Comparing methods with experiment: C12

TeO2 (P43212): calculated: PET-OMAD-S (machine-learned potential) 47.52 GPa; DFT (PBE) 39.92 GPa; DFT (PBEsol) 42.56 GPa | measured: 48.6 GPa (paratellurite, 298 K); 51 GPa (tetragonal, single crystal); 51.55 GPa (tetragonal, single crystal, 298 K)
fresnoite (Ba2TiSi2O8): calculated: r2SCAN meta-GGA 94.9 GPa | measured: 36 GPa (fresnoite, 298 K, constant electric field); 58 GPa (fresnoite, 298 K)
perovskite CsCdF3: calculated: PET-MAD-S 1.6 (machine-learned potential) 39.9 GPa; PET-OMAD-S (machine-learned potential) 37.47 GPa; DFT (PBEsol) 39.42 GPa; r2SCAN meta-GGA 39.41 GPa; SevenNet-0 (machine-learned potential) 34.29 GPa; PET-OMat-S (machine-learned potential) 33.53 GPa; PBE+U 33.58 GPa; DFT (PBE) 33.63 GPa | measured: 40.5 GPa (elastic wave velocities)
B2 TiCo (Pm-3m): calculated: SevenNet-0 (machine-learned potential) 160.1 GPa; r2SCAN meta-GGA 102 GPa; rev-vdW-DF2 134 GPa; r²SCAN0 83.3 GPa; HSE06 hybrid DFT 83.9 GPa; DFT-LDA 200 GPa; PBE0 83.1 GPa; DFT (PBEsol) 148.2 GPa | measured: 129 GPa (rectangular parallelepiped resonance)
α-As: calculated: DFT (PBEsol) 44.8 GPa; PET-OMAD-S+D3(BJ) (machine-learned potential) 49.55 GPa; optB86b-vdW 42.7 GPa; DFT (PBE) 37.31 GPa; optB88-vdW 42.1 GPa; r²SCAN+rVV10 48.2 GPa; PET-OMat-S (machine-learned potential) 37.14 GPa; DFT-LDA 44.11 GPa | measured: 30.3 GPa (trigonal, single crystal, 298 K)
body-centered cubic Tl: calculated: r2SCAN meta-GGA 30 GPa; PET-OMAD-S (machine-learned potential) 33.12 GPa; r²SCAN+rVV10 33.22 GPa; DFT (PBEsol) 34.62 GPa; vdW-DF-cx 34.09 GPa; DFT-LDA 41.51 GPa; MACE-MPA-0 (machine-learned potential) 20.18 GPa; DFT (PBE) 24.51 GPa | measured: 39 GPa (at 523 K, by inelastic neutron scattering)
Bi-I: calculated: HSE06+D3 27.1 GPa; DFT (PBEsol) 30.34 GPa; rVV10 23.3 GPa; BEEF-vdW 19.8 GPa; PBE0 25.5 GPa; DFT (PBE) 24.22 GPa; DFT-LDA 27.9 GPa; r2SCAN meta-GGA 24 GPa | measured: 24.7 GPa (301 K); 24.9 GPa (trigonal, single crystal, 298 K, adiabatic); 24.5 GPa (4.2 K, ultrasonic pulse echo); 24.4 GPa (single crystal, ultrasonic pulse echo)
rock-salt RbCl (Fm-3m): calculated: MS2 5.5 GPa; DFT (PBEsol) 5.4 GPa; DFT-LDA 5.97 GPa; r²SCANh 5 GPa; revTPSS 5.1 GPa; PBE0 5.5 GPa; r2SCAN meta-GGA 4.97 GPa; HSE06 hybrid DFT 5.6 GPa | measured: 6.1 GPa (rock salt, single crystal)
zircon-type TbVO4: calculated: r2SCAN meta-GGA 48.9 GPa; revPBE+D3 45.2 GPa; HSE06 hybrid DFT 45.4 GPa; r²SCANh 49.2 GPa; LAK 54 GPa; DFT (PBE) 43 GPa; DFT (PBEsol) 49.6 GPa; PBE0 45.7 GPa | measured: 55 GPa
AgLa (Pm-3m): calculated: CHGNet 0.3.0 (machine-learned potential) 46.5 GPa; PET-OMat-S (machine-learned potential) 34.91 GPa; MACE-MPA-0 (machine-learned potential) 41.14 GPa; r2SCAN meta-GGA 47.73 GPa; DFT (PBEsol) 53.83 GPa; PET-OMAD-S (machine-learned potential) 54.02 GPa; DFT (PBE) 45.89 GPa | measured: 43.2 GPa (270 K, elastic constant measurement)
siderite (FeCO3) (R-3c): calculated: PBE0 117 GPa; B3LYP 113 GPa; HSE06 hybrid DFT 116 GPa; DFT (PBEsol) 109 GPa; LAK 114 GPa; r2SCAN meta-GGA 119 GPa; DFT (PBE) 99.3 GPa; DFT-LDA 123 GPa | measured: 112 GPa (by Brillouin spectroscopy)